{"compound": "(110) Y2SbTe surface", "space_group": "P4/mmm", "system": "slab thickness = 15.3 Å", "method": "HSE06", "remark": "doubtful", "electronic density of states near the Fermi level (within about 0.2 eV) [states/eV per atom]": 0.365}
{"compound": "La3Au3Bi4", "space_group": "I-43d", "system": "H(i) defect, Δμ at the growth limit of lowest defect ΔH_f", "method": "r2SCAN+rVV10 with HSE06 band edges", "remark": "further charges may be stable", "formation energy E_f of the defect with charge +1 for a Fermi level at the top of the valence band [eV]": 1.00, "formation energy E_f of the defect with charge -1 for a Fermi level at the top of the valence band [eV]": 2.36}
{"compound": "KSnF3", "space_group": "P2_1/m", "system": "Na(K) defect, 1/6 substitution", "method": "CAM-B3LYP", "remark": "doubtful: it relaxed to a cell whose proportions differ from the given one's by over 8%", "theoretical widest band gap in the vicinity of the Fermi level [eV]": 7.446, "theoretical occupied-unoccupied gap [eV]": 7.446}
{"compound": "NaTiSe2", "space_group": "R-3m", "method": "r2SCAN", "largest on-site spin moment (sphere-integrated) [μB]": 0.85}
{"compound": "cubic Y2O3", "space_group": "Ia-3", "system": "Hf(Y)-Va(O) associate", "method": "HSE06", "E_bind (Hf(Y)• + Va(O)•• ⇌ (Hf(Y)-Va(O))•••, positive means attraction) [eV]": -0.45, "E_bind (Hf(Y)• + Va(O)• ⇌ (Hf(Y)-Va(O))••, positive means attraction) [eV]": -0.29, "E_bind (Hf(Y)• + Va(O)× ⇌ (Hf(Y)-Va(O))•, positive means attraction) [eV]": 0.11, "E_bind (Hf(Y)× + Va(O)× ⇌ (Hf(Y)-Va(O))×, positive means attraction) [eV]": 0.24, "E_bind (Hf(Y)× + Va(O)′ ⇌ (Hf(Y)-Va(O))′, positive means attraction) [eV]": 0.29, "E_bind (Hf(Y)′ + Va(O)′ ⇌ (Hf(Y)-Va(O))′′, positive means attraction) [eV]": 0.19}
{"compound": "MnCo5Ni4", "space_group": "Pmmm", "method": "PBEsol", "remark": "doubtful", "incompressibility [GPa]": 232}
{"compound": "YPtGa2Al4", "space_group": "P4/mmm", "method": "r2SCAN", "cell volume per atom [A^3/atom]": 18}
{"compound": "Rb6CrF12", "space_group": "P-1", "method": "r2SCAN shifted to the HSE06 gap", "theoretical optical absorption onset relative to E_g [eV]": 0.23, "absorption threshold for vertical transitions at α = 10 μm⁻¹ [eV]": 5.06, "α_direct at λ = 589 nm [per μm]": 0.00}
{"compound": "Cs2SiTe3", "space_group": "C2/m", "method": "r2SCAN+rVV10", "ρ [g cm⁻³]": 4.28, "energy of cohesion [eV/atom]": 3.14}
{"compound": "Cd2SiO4", "space_group": "Fddd", "method": "r2SCAN", "incompressibility [GPa]": 130, "experimental value": "bulk modulus = 119.2 GPa (single crystal, 298 K, single-crystal X-ray diffraction in a diamond-anvil cell to 9.51 GPa)"}
{"compound": "Ta4GeC2", "space_group": "Cmcm", "method": "r2SCAN", "small-sphere absorption in water over the 400–700 nm range [μm²/μm³]": 13, "small-sphere absorption in water over the 700–1350 nm range [μm²/μm³]": 4.3}
{"compound": "MnTiSe3", "space_group": "P2_1/m", "method": "HSE06", "theoretical smallest valence-to-conduction band separation at the same k-point [eV]": 0.94}